Calculated properties

crystal	symmetry	case	observed	functional	remark	result
arsenopyrite FeAsS	-	at 3 GPa	FeAsS (P21/c): bulk modulus 123 GPa (powder, synchrotron X-ray diffraction in a diamond anvil cell to 28.2 GPa)	r2SCAN meta-GGA	-	bulk elastic modulus 168 GPa
Co<sub>5</sub>RhIr<sub>4</sub>	P-1	-	-	r2SCAN meta-GGA	-	Co spin moment magnitude (with SOC) 2.05 μ_B
Zr<sub>3</sub>Pd<sub>4</sub>Ge<sub>4</sub>	Immm	-	-	r2SCAN meta-GGA	-	number of electrons in occupied 4p states per Ge atom 3.0; occupied Ge 4p band centre relative to E<sub>F</sub> -3.68 eV
Zn<sub>2</sub>STe	P3m1	+2.4% biaxial strain in the (11-20) plane	-	r2SCAN meta-GGA	-	lowest zone-centre optic mode frequency (negative when imaginary) 29.86 cm-1
Zr<sub>3</sub>Zn<sub>3</sub>Al<sub>2</sub>	Cmcm	-	-	r2SCAN meta-GGA	-	ρλ figure of merit along the worst transport axis 33.4 ×10⁻¹⁶ Ω m²
LaY<sub>2</sub>Fe<sub>9</sub>	R-3m	-	-	r2SCAN meta-GGA	-	ρ 7.01 g/cm^3
CuZnSc<sub>2</sub>GaO<sub>6</sub>	C2/m	-	-	r2SCAN meta-GGA	-	shear elastic modulus 53 GPa; E 144 GPa
CdZnPdF<sub>6</sub>	P-31c	-	-	r²SCAN shifted to the HSE06 gap	-	photon energy hν at the 1 per micron onset of direct absorption 4.20 eV; calculated optical absorption onset relative to E<sub>g</sub> 0.04 eV; photon energy hν at the 10 per micron onset of direct absorption 5.92 eV; absorption coefficient at 589 nm from direct transitions 0.00 per μm; ideal solar cell efficiency for a 0.5 μm thick absorber with direct absorption only 0.0 %
Ba<sub>2</sub>La<sub>3</sub>Ti<sub>3</sub>NbO<sub>15</sub>	P3c1	-	-	HSE06 hybrid DFT	-	calculated band-gap energy 4.3 eV
CaMgYZn	P4mm	-	-	DFT-LDA	-	calculated band-gap energy 0.0 eV
Mo4Fe2N	Fd-3m	-	-	r2SCAN meta-GGA	-	magnetic moment 0.6 μ_B/atom
Ga<sub>8</sub>SbAs<sub>7</sub>	F-43m	at 300 K	-	r2SCAN meta-GGA	-	median phonon mean free path for heat conduction 240 nm; median group velocity v<sub>g</sub> of the heat carriers 2.5 km s⁻¹; median lifetime of heat-carrying phonons 83 ps
K<sub>2</sub>Na<sub>3</sub>B<sub>3</sub>	Cmce	-	-	r2SCAN meta-GGA	-	ρ 1.13 g/cm^3; formation energy ΔE<sub>cp</sub> relative to the most competing phases 65 meV/atom; cohesive energy E<sub>c</sub> 2.93 eV/atom; total DOS at the Fermi energy 0.37 per eV per atom
CaC6	R-3m	-	-	r2SCAN meta-GGA	-	energy of the highest-frequency phonon mode 190 meV
La3Pd4Ge4	Immm	neutral Pd vacancy, site 4i at 0 0 0.25, Pd-rich	-	r2SCAN meta-GGA	-	formation energy before geometry optimization 1.78 eV; total magnetic moment change ΔM 0.0 μ_B
Mn<sub>2</sub>FePtNi<sub>8</sub>	Cm	+1.6% biaxial strain in the (100) plane	-	HSE06 hybrid DFT	-	calculated band-gap energy 0.0 eV
Sn2Se3	Pnma	-	-	r²SCAN+rVV10	-	hull distance 32 meV/atom; cohesive energy E<sub>c</sub> 3.43 eV/atom; ρ 5.64 g/cm^3; formation energy with SOC -0.419 eV/atom
RuAl(110) [Pm-3m]/Nb<sub>2</sub>GaC(0001) [P6<sub>3</sub>/mmc] interface, lattice match 2	-	-	-	r²SCAN+rVV10	-	work of separation W<sub>sep</sub> 5.23 J/m²; shortest distance across the interface 2.55 Å; ΔΦ (RuAl relative to Nb<sub>2</sub>GaC) 0.106 eV
TbRhSn	P-62m	-	-	r2SCAN meta-GGA	-	number of electrons in occupied 5p states per Sn atom 2.7; occupied Sn 5p band centre relative to E<sub>F</sub> -2.77 eV
Sc3TiN4	R-3m	-	-	r2SCAN meta-GGA	-	magnetic moment 0.0 μ_B/atom
Ba6Te3SeS2	C2/m	S vacancy	-	r²SCAN+rVV10 with HSE06 band edges	further charges may be stable	no. of unpaired e⁻ (charge +2) 0.00; no. of unpaired e⁻ (charge +1) 1; no. of unpaired e⁻ (charge 0) 0.00
LaZnAl	C2/m	-	-	r2SCAN meta-GGA	metallic, and in good metals electrons carry most of the heat	electron thermal conductivity k<sub>e</sub> at 300 K (WF law) 11 W m-1 K-1; ratio of bulk modulus to shear modulus 1.40; longitudinal acoustic velocity 4.44 km s⁻¹; transverse sound velocity 2.68 km s⁻¹; Debye sound velocity v<sub>D</sub> 2.97 km s⁻¹; Debye temperature T<sub>D</sub> 310 K; κ<sub>min</sub> 0.67 W m-1 K-1
ZrMn<sub>2</sub>P<sub>2</sub>	I4/mmm	-	-	optPBE-vdW	-	electronic density of states near the Fermi level (within about 0.2 eV) 0.793 states/eV per atom
CsAgV2Cl8	P-3	-	-	r²SCAN+U+rVV10	-	electron effective mass for density of states calculations 13 m₀; effective conduction band density of states (300 K) 1.1e+21 cm^-3; energy of the next same-spin conduction band above the lowest conduction band 0.01 eV; separation between E<sub>c</sub>↑ and E<sub>c</sub>↓ 0.83 eV; hole mass 6.6 m₀; DOS effective mass m*<sub>DOS</sub> (holes) 10 m₀